Calculated properties

- NaAuZn2Sn (I4mm, No. 107): HISS computed E_gap 0.00 eV
- In2Al4P5As (P3m1, No. 156): HSE06 computed E_gap 1.81 eV
- Sc2AgP2O (C2/m, No. 12), in the unit cell of La2AgP2O: HSE03 computed E_gap 0.85 eV
- SrAu2As2 (I4/mmm, No. 139), in the unit cell of SrPd2As2: HSE12s computed E_gap 0.00 eV
- carbon dioxide (P4_2/mnm, No. 136), at 2 gigapascals: HSE06+D3 computed E_gap 8.42 eV
- K3Cr(AsO4)2 (P-3m1, No. 164): r²SCAN+U computed E_gap 2.77 eV
- Cs2InAlO4 (I-4): HSE06 computed E_gap 4.54 eV
- La3YTi4O14 (R-3m, No. 166): DD-r²SCANH with spin-orbit coupling computed E_gap 4.87 eV
- NaAg3O2 (Ibam, No. 72): r2SCAN computed E_gap 0.94 eV
- TaNb2RuN4 (Pmm2, No. 25): PBEsol computed E_gap 0.00 eV
- CsAgBrF (P63mc): r²SCAN+rVV10 computed E_gap 2.37 eV
- rocksalt magnesium telluride, ε_biax = +4.5% in the (111) plane: r2SCAN computed E_gap 0.48 eV; vs measured: unstrained MgTe (phase not stated): band gap = 3.49 eV
- VxGe1−xO2 (x = 0.625) (P4_2/mnm, No. 136), substitutionally disordered alloy: HSE06 computed E_gap 1.90 eV
- C20H36I2N4NiO2 (P-1, No. 2): r²SCAN+rVV10 computed E_gap 2.07 eV
- K2CdSnS4 (C2), +0.8% uniaxial strain along [010]: r2SCAN computed E_gap 2.42 eV; vs measured: unstrained K2CdSnS4 (monoclinic): band gap = 2.2 eV
- AgIBr4 (C2/c, No. 15): r²SCAN+rVV10 computed E_gap 1.65 eV
- KSrSbO3 (P2_13, No. 198): r2SCAN computed E_gap 4.16 eV
- HfIrCo4 (F-43m): PBEsol computed E_gap 0.00 eV
- BZO (R-3c, No. 167): HSE06 computed E_gap 4.70 eV; vs measured: BaZrO3 (perovskite, Pm-3m): band gap = 5.0 eV (powder, optical spectroscopy)
- SnGe5P6 (Cm, No. 8), at 6 gigapascals: HSE06+D3(BJ) computed E_gap 0.00 eV
- BaTa2S6 (C2/m): HSE06 computed E_gap 1.95 eV
- Zr4CO3 (Pm-3m, No. 221): HSE06 computed E_gap 0.00 eV
- Hf3TiO8 (I-42m): HSE06 computed E_gap 5.16 eV
- Na3NiO2 (P42/mnm), spins ferromagnetic: HSE06 (remark: doubtful) computed E_gap 2.76 eV